We ran HISS on TaOsRh2 (space group P4/mmm) (remark: doubtful: differences from other cells or methods may come from unequal k-meshes, smearings or other settings) and found that its lowest optical phonon at the zone centre (negative if imaginary) is 137.6 cm⁻¹.
When L10 IrMn (space group P4/mmm) is calculated with HSE06, the volume is 14.5 Å³/atom. Measurements on it find a volume of 13.53 Å³/atom (diffraction).
We ran r2SCAN on hexagonal Zr<sub>3</sub>Rh<sub>2</sub>Sn<sub>3</sub> (space group P-62m) and found that its permittivity at 633 nm (ε1) is 2.5 and its permittivity at 633 nm (ε2) is 20.
When triclinic RbSnAlF₆ (rubidium tin aluminum fluoride) (space group #1) is calculated with HSE06+BSE, the binding energy of the lowest direct exciton is 1.458 eV, the energy of the lowest bright exciton is 4.672 eV and the refractive index at 589 nm with excitons is 1.728.
We ran r2SCAN+U on the (111) facet of monoclinic titanium(IV) oxide (TiO<sub>2</sub>) (space group C2/m) (on: cation) and found that its adsorption energy of H2O on a metal or metalloid ion is -0.94 eV, its adsorption energy of NH3 on a metal or metalloid ion is -1.25 eV and its adsorption energy of H2O on a metal or metalloid ion less that of NH3 is 0.31 eV.
When tetragonal tungstia (WO<sub>3</sub>) (space group P-42<sub>1</sub>m) (under biaxial strain of +0.75% in the (001) plane) is calculated with SCAN+rVV10, the volume is 13.9 Å³/atom. As measured, unstrained WO3 (P21/c) has a volume of 13.22 Å³/atom (diffraction).
We ran r2SCAN on Pt4Zn3In (space group I4/mmm) and found that its volume is 15.0 Å³/atom.
We ran r2SCAN+U+rVV10 on monoclinic NiUCl<sub>6</sub> (space group C2/m) and found that its net moment is 0.00 μB/atom.
When olivine-type BeAl<sub>2</sub>O<sub>4</sub>(010) covered by orthorhombic GeSe(100), fit 2 is calculated with r2SCAN+rVV10, the work of separation is 0.582 J/m², the shortest distance across is 2.00 Å and the interface dipole is 0.0680 eV.
When orthorhombic SrCaSn(001) covered by NaCl-type NdS(100) is calculated with r2SCAN+rVV10, the shortest distance across is 2.91 Å and the interface dipole is -0.15 eV.
We ran HSE06 on an Y–S defect pair (Y<sub>Hf</sub>–S<sub>O</sub>) in monoclinic hafnium(IV) oxide (space group P2<sub>1</sub>/c) (remark: a level of S_O–Y_Hf may be missing) and found that its transition level above valence band (+3/+1) is 1.68 eV, its transition level below conduction band (+3/+1) is 4.00 eV, its transition level above valence band (+1/-1) is 2.29 eV and its transition level below conduction band (+1/-1) is 3.40 eV.
We ran PBEsol on Rh substituting for Nb in B-Nb2O5 (space group C2/c) (1 in 8) and found that its calculated gap between filled and empty levels is 0.199 eV.
When Ti2VNi9 (space group P4/mmm) is calculated with r2SCAN, the plasma frequency is 2.55 eV, the rms Fermi velocity is 2.97 ×10⁵ m/s, the resistivity times mean free path is 28.2 ×10⁻¹⁶ Ω m², the lowest plasma frequency is 2.23 eV, the highest plasma frequency is 2.70 eV and the resistivity times mean free path along best axis is 24.0 ×10⁻¹⁶ Ω m².
When a Zr–C defect pair (Zr<sub>Al</sub>–C<sub>Al</sub>) in α-aluminum(III) oxide (space group R-3c) is calculated with HSE06 (remark: shallow levels aren't counted), the highest stable charge is 2 e.
When Ca6FeN5 (space group R3c) is calculated with r2SCAN, the density is 2.91 g/cm³, the energy above competing phases is 80 meV/atom, the cohesive energy is 4.30 eV/atom and the states at Fermi level is 0.13 per eV per atom.
We ran r2SCAN+rVV10 on monoclinic Ba<sub>4</sub>IrSe (space group C2/m) and found that its colour CIELAB (L*) is 55, its colour CIELAB (a*) is 2, its colour CIELAB (b*) is -2 and its colour CIELAB (C*) is 3.
We ran r2SCAN on hexagonal ZrRhIn (space group P-62m) and found that its colour CIELAB (L*) is 78, its colour CIELAB (a*) is -1, its colour CIELAB (b*) is 0.00 and its colour CIELAB (C*) is 1.
When the Co interstitial in orthorhombic disilicon dinitride oxide (Si<sub>2</sub>ON<sub>2</sub>) (space group Cmc2<sub>1</sub>) is calculated with r2SCAN, against HSE06's band edges, the defect's donor level, below the conduction-band bottom is 2.18 eV, the defect's acceptor level, above the valence-band top is 4.47 eV and the defect's deepest level, from the nearer band edge is 2.18 eV.
When orthorhombic calcium dicarbide (CaC<sub>2</sub>) (space group Immm) is calculated with r2SCAN, the electrons per atom (filled shells, C 2p) is 3.3 and the band centre from the valence band top (filled shells, C 2p) is -1.69 eV.
When monoclinic NaMnBO<sub>3</sub> (space group C2/c) is calculated with r2SCAN+U, the electron density of states mass is 0.50 m_e, the effective density of conduction states at 300 K is 9e+18 per cm³, the distance to the next conduction band of its spin is 1.38 eV, the hole mass is 8.0 m_e, the hole density of states mass is 7.4 m_e and the effective density of valence states at 300 K is 5e+20 per cm³.
When a randomly substituted solid solution of Pt<sub>0.743</sub>Po<sub>0.257</sub>S<sub>2</sub> (space group P-3m1) is calculated with r2SCAN+rVV10, the mean nearest neighbour distances (Pt–S) is 2.40 Å and the mean nearest neighbour distances (Po–S) is 2.71 Å.
When monoclinic Cd<sub>2</sub>HgSeTe<sub>2</sub> (space group Cm) is calculated with HSE06, the lowest optical phonon at the zone centre (negative if imaginary) is 30.08 cm⁻¹.
We ran a learned potential on amorphous Si95Al5 oxynitride with 23% N and found that its density is 2.475 g/cm³, its number density is 74.346 atoms/nm³ and its mean coordination of the cations is 3.995.
We ran r2SCAN+rVV10 on the (0001) surface of Sn2P2S6 (space group R-3) and found that its surface energy is 0.12 J/m2.